- Al3BNP3 (Cm), +2% biaxial strain in the (010) plane: r2SCAN average volume per atom 16.1 Å3/atom
- Sn$_5$Ge$_{10}$C (P3m1, trigonal): r2SCAN average volume per atom 25.2 Å3/atom
- PbGaO$_2$Cl (P2$_1$/m, monoclinic): r2SCAN+rVV10 average volume per atom 18.4 Å3/atom
- MgRuGa (Cmcm): PBEsol average volume per atom 15.5 Å3/atom
- SmYO$_2$S (P3m1, trigonal): r2SCAN average volume per atom 17.1 Å3/atom
- Al$_2$S$_3$ (Imm2, orthorhombic): PET-MAD-S 1.6 (machine-learned potential) average volume per atom 21.8 Å3/atom
- Ba$_2$Mg$_3$H$_{10}$ (C2/m, monoclinic): r2SCAN+rVV10 average volume per atom 12.5 Å3/atom
- Zr$_6$GeTa$_2$O$_{18}$ (P2$_1$, monoclinic): r2SCAN average volume per atom 12.8 Å3/atom
- NaMnF3 (Pnma): r2SCAN+U average volume per atom 12.6 Å3/atom [measured: volume 12.76 Å³/atom (diffraction)]
- Cs$_2$TlYBr$_6$ (P2$_1$/c, monoclinic): r2SCAN+rVV10 average volume per atom 39.2 Å3/atom
- Nb$_x$Sc$_{1-x}$B$_2$ (x = 0.75) (P6/mmm, hexagonal), random substitutional alloy: r2SCAN average volume per atom 9.3 Å3/atom
- SbAs (P2$_1$3, cubic): r2SCAN+rVV10 average volume per atom 28.1 Å3/atom [measured: SbAs (R-3m): volume 25.35 Å³/atom (diffraction)]